The (010) surface plane of monoclinic RbLiCdS2 in C2/m, monoclinic (6.3 Å thick) was studied in r²SCAN+D3(BJ)-ATM, where its surface EA equals 2.93 eV. Within DFT (r2SCAN), tetragonal Ti2CoNi9 in P4/mmm, tetragonal is found to have a Co quadrupolar coupling constant CQ (absolute value) of 60.9 MHz and a highest nuclear quadrupole resonance frequency of cobalt of 13.0 MHz. triclinic NbPCl10 in P-1, triclinic was studied in r²SCAN+rVV10 shifted to the HSE06 gap, where its photon energy hν at the 1 per micron onset of direct absorption equals 3.54 eV, its calculated absorption onset energy minus bandgap equals 0.17 eV, its photon energy hν at the 10 per micron onset of direct absorption equals 3.71 eV, its direct absorption coefficient at 589 nm equals 0.00 per μm and its limiting efficiency of a 0.5-micrometre-thick solar cell based on the direct absorption spectrum equals 1.1 %. Within DFT-PBEsol, tetragonal SrFeCoP2 in I-4m2, tetragonal is found to have a bulk modulus K of 103 GPa. monoclinic Rb2BiHBr6 in Cm, monoclinic was studied in r²SCAN+rVV10, where its energy above the hull (EAH) equals 23 meV per atom, its atomisation energy per atom equals 2.74 eV per atom, its ρ equals 4.36 g cm⁻³ and its formation energy per atom including spin-orbit coupling equals -1.164 eV per atom. Within r²SCAN with HSE06 band edges, interstitial H in CsBiF6 in R-3 is found to have a transition level ε(+1/0) measured from the VBM of 3.58 eV, a donor ionization energy (+1/0) of 1.81 eV, an acceptor ionization energy (0/-1) of 4.66 eV and a transition level ε(0/-1) measured down from the CBM of 0.74 eV. SmTl3 in Pm-3m was studied in DFT (r2SCAN), where its volume equals 27.0 Å3/atom. In the lab, it shows a volume of 26.16 Å³/atom (diffraction). hexagonal WHf3Te8 in P-6m2, hexagonal was studied in r²SCAN+rVV10, where its lowest optical-branch frequency at the BZ center (negative for an imaginary mode) equals 11.52 1/cm. Within DFT (r2SCAN), Ba4LaSn3O12 in Im-3m is found to have a 5s-projected electron count per Sn site in the occupied bands of 0.6, an EF-referenced center of mass of the occupied Sn 5s partial DOS of -5.88 eV, a 5p-projected electron count per Sn site in the occupied bands of 0.9, an EF-referenced center of mass of the occupied Sn 5p partial DOS of -3.27 eV, a 2p-projected electron count per O site in the occupied bands of 5.1 and an EF-referenced center of mass of the occupied O 2p partial DOS of -1.49 eV. Within DFT (r2SCAN), Sc3Ir in Pnma is found to have a N(EF) including spin-orbit coupling of 0.49 per eV per atom and an E_coh (SOC) of 5.27 eV per atom. Within DFT-PBEsol, tetragonal LiLuS2 in I41/amd, tetragonal is found to have a volume of 18.8 Å3/atom. NaYCd2S4 in P-3m1 (temperature: 300) was studied in DFT (r2SCAN), where its κL along the highest-κ direction at room temperature (r2SCAN, BTE) equals 4.48 W m⁻¹ K⁻¹, its average LTC at room temperature excluding isotope scattering, from r2SCAN Boltzmann transport calculations equals 3.68 W m⁻¹ K⁻¹, its four-phonon scattering rate of heat-carrying phonons normalized to their total rate at room temperature (Boltzmann equation, r2SCAN functional) equals 9.9 %, its phonon MFP at 50% of cumulative κL at room temperature from the Boltzmann transport equation with r2SCAN equals 22.0 nm, its r2SCAN phonon thermal conductivity in the a direction at room temperature from Boltzmann transport theory equals 4.48 W m⁻¹ K⁻¹ and its b-axis κl at room temperature obtained by solving the BTE with the r²SCAN functional equals 4.48 W m⁻¹ K⁻¹. Within r²SCAN+rVV10, triclinic C7H7BrN2S in P-1, triclinic is found to have a ⟨V_Bader⟩(C) of 10.1 Å^3, a ⟨V_Bader⟩(H) of 5.1 Å^3, a ⟨V_Bader⟩(N) of 14.9 Å^3, a ⟨V_Bader⟩(S) of 32.5 Å^3 and a ⟨V_Bader⟩(Br) of 36.9 Å^3. Within DFT (r2SCAN), orthorhombic CaGa2O4 in Pbcm, orthorhombic is found to have a ratio of bulk to shear moduli (K/G) of 1.41, a compressional wave velocity of 5.85 km s⁻¹, a sound velocity vT (shear mode) of 3.53 km s⁻¹, a vm of 3.91 km s⁻¹, a θD of 511 K and a minimum lattice thermal conductivity κ_min of 1.4 W m⁻¹ K⁻¹. Within r²SCAN+U+rVV10, monoclinic CeFeCl6 in C2/m, monoclinic is found to have a volume of 25.8 Å3/atom. CsScAmSe5 in Cmcm was studied in r²SCAN+rVV10, where its Cs-site Vzz equals 5.86 ×10²¹ V/m², its cesium electric field gradient (EFG) asymmetry parameter equals 0.31, its Cs quadrupolar coupling constant CQ (absolute value) equals 0.486 MHz, its highest nuclear quadrupole resonance frequency of cesium equals 0.103 MHz, its Sc-site Vzz equals 1.01 ×10²¹ V/m² and its scandium electric field gradient (EFG) asymmetry parameter equals 0.60. The vacancy-Zn pair (VAl–ZnAl) in alpha-Al2O3 was studied in DFT (r2SCAN) (remark: Zn_Al–v_Al(-4) may not be converged; Zn_Al–v_Al can rearrange into a lower defect; v_Al can rearrange into a lower defect), where its association energy (energy cost of separating the pair) for Zn_Al⁻¹ + v_Al⁻³ → (Zn_Al–v_Al)⁻⁴ equals -1.07 eV. Within r²SCAN+rVV10, P4/mbm Mo3B2(110) on Fddd TiSi2(010) is found to have an interfacial work of separation of 4.16 J/m^2, a shortest interatomic distance across the interface of 2.05 Å and a contact potential difference Φ(Mo3B2) − Φ(TiSi2) of 0.666 eV. orthorhombic Pr2TiO5 in Pnma, orthorhombic was studied in r²SCAN shifted to the HSE06 gap, where its zero-frequency electronic refractive index equals 1.99, its high-frequency dielectric constant equals 3.95, its refractive index at 589 nm equals 2.03, its double refraction at long wavelengths equals 0.016, its double refraction for 589 nm light equals 0.016 and its Abbe number Vd equals 36. monoclinic C17H18N2O in P21, monoclinic was studied in r²SCAN+rVV10, where its energy above the hull (EAH) equals 181 meV per atom, its atomisation energy per atom equals 4.95 eV per atom and its ρ equals 1.33 g cm⁻³. 1T-PdTe2 was studied in DFT (r2SCAN), where its lowest optical-branch frequency at the BZ center (negative for an imaginary mode) equals 76.48 1/cm. Within r²SCAN with HSE06 band edges, N at the O position (NO) in triclinic Pr5Si2O8(SeO3)3F in P-1, triclinic (on the 2i (0.36, 0.67, 0.09) site) is found to have an E_ZPL (electron capture, initial charge 0) of 3.59 eV, a relaxation energy for electron capture in charge state 0 of 0.93 eV, a ⟨ħω⟩ (e⁻ capture, initial q = 0) of 51 meV, a Huang–Rhys factor (lower bound) for electron capture in the 0 charge state of 18.3, a classical barrier for electron capture by multiphonon emission at a center of charge 0 of 1.89 eV and a luminescence band maximum for radiative capture of an electron by the defect with charge 0 of 2.66 eV. Ta3V8Al in R3m was studied in DFT (r2SCAN), where its absorption cross section per unit volume of a small sphere in water from 400 to 700 nm equals 10 μm²/μm³ and its absorption cross section per unit volume of a small sphere in water from 700 to 1350 nm equals 4.1 μm²/μm³. Within r²SCAN+rVV10, triclinic C9H9Cl2N3O3S in P-1, triclinic is found to have an average net Bader charge per C atom of 0.25 e, an average net Bader charge per H atom of 0.22 e, an average net Bader charge per O atom of -1.41 e, an average net Bader charge per N atom of -0.99 e, an average net Bader charge per S atom of 3.39 e and an average net Bader charge per Cl atom of -0.23 e.